Calculated properties

compound, space group, case, theory, remark, result, observed
CaZn2P2, "P-3m1, no. 164", temperature: 300, "Boltzmann equation in PET-MAD, on a structure that the potential relaxed and DFT didn't", -, "mean phonon thermal conductivity κph at 300 K from the Peierls-Boltzmann equation with a learned interatomic potential 6.58 W m⁻¹ K⁻¹; κL along the highest-κL direction (BTE, MLIP, 300 K) 7.23 W m⁻¹ K⁻¹; lowest directional lattice thermal conductivity at 300 K from the Boltzmann transport equation with a machine-learning interatomic potential 5.28 W m⁻¹ K⁻¹; ratio of κL along the most conductive direction to that along the least conductive at 300 K (Boltzmann transport, ML interatomic potential) 1.37; κL,avg (300 K, isotopically pure, BTE, MLIP) 6.85 W m⁻¹ K⁻¹; phonon ⟨Γ/ω⟩ at 300 K (MLIP, BTE) 2.20 %", "thermal conductivity 3.3 W/(m K) (295 K, experimental lattice thermal conductivity)"
AgGeSiP3, "Cm, no. 8", -, r2SCAN+rVV10, -, calculated energy gap 0.00 eV, -
Ca3In2As4, "C2/c, no. 15", -, r2SCAN+rVV10 shifted to the HSE06 gap, -, calculated blueshift of the absorption onset from the bandgap 0.24 eV; optical absorption edge at 10 μm⁻¹ (direct transitions only) 2.35 eV; direct-transition absorption coefficient α(589 nm) 5.0 per μm; photovoltaic efficiency limit of a 0.5 μm film from direct optical transitions 26.9 %, -
full-Heusler VFe2Al, -, (001)-plane biaxial strain: +0.5%, PBEsol, without LO-TO splitting, ω_max(Γ) 389 cm-1, -
Sc2SeO6, "P212121, no. 19", temperature: 300, HSE06, -, "component of the lattice thermal conductivity tensor along c at 300 K (DFT-HSE06, BTE) 2.94 W m⁻¹ K⁻¹", -
Rb2Zn3O4, C2/c, -, HSE06, -, "largest principal value of the lattice thermal conductivity tensor at 300 K (HSE06, phonon BTE) 3.03 W m⁻¹ K⁻¹", -
gamma′-GaSe, R-3m, -, r2SCAN+rVV10, -, 11 component of the elastic stiffness tensor in Voigt notation 100 GPa; 12 component of the elastic stiffness tensor in Voigt notation 27.5 GPa; 13 component of the elastic stiffness tensor in Voigt notation 10.0 GPa; 33 component of the elastic stiffness tensor in Voigt notation 34.8 GPa; 44 component of the elastic stiffness tensor in Voigt notation 9.9 GPa; 14 component of the elastic stiffness tensor in Voigt notation 0.3 GPa, -
V3Si2, P4/mbm, "(100) surface, 6.3 Å film", LDA, -, work function φ 4.45 eV, -